Simulation summary

orthorhombic tin(II) selenide [Pnma, orthorhombic], temp. 300 K; r2SCAN+rVV10; lattice thermal conductivity (a): 0.96 W/(m K); lattice thermal conductivity (b): 3.0 W/(m K); lattice thermal conductivity (c): 1.4 W/(m K) [experiment: thermal conductivity 1 W/(m K) (polycrystal, 95% dense, 295 K, laser flash), thermal conductivity 1.7 W/(m K) (along c, 300 K, PPMS thermal transport option and laser flash)]
Cu2HgSiSe2S2 [Fmm2], at 300 K; DFT (r2SCAN); lattice thermal conductivity (a): 1.3 W/(m K); lattice thermal conductivity (b): 1.4 W/(m K); lattice thermal conductivity (c): 0.82 W/(m K)
BaRhRuO6 [P312], at 600 K; DFT (r2SCAN); lattice thermal conductivity: 2.8 W/(m K); isotopically pure lattice thermal conductivity: 2.8 W/(m K); lattice thermal conductivity in 100 nm grains: 2.6 W/(m K); lattice thermal diffusivity: 1.1 mm²/s; isochoric heat capacity: 2.60 MJ/(m³ K); heat capacity weighted anharmonic linewidth percent of frequency: 3.6
YCuSe2 [C2/m, monoclinic], temp. 300 K; DFT (r2SCAN); lattice thermal conductivity: 2.5 W/(m K); isotopically pure lattice thermal conductivity: 2.5 W/(m K); lattice thermal conductivity in 100 nm grains: 1.6 W/(m K); lattice thermal diffusivity: 1.5 mm²/s; isochoric heat capacity: 1.72 MJ/(m³ K); heat capacity weighted anharmonic linewidth percent of frequency: 3.4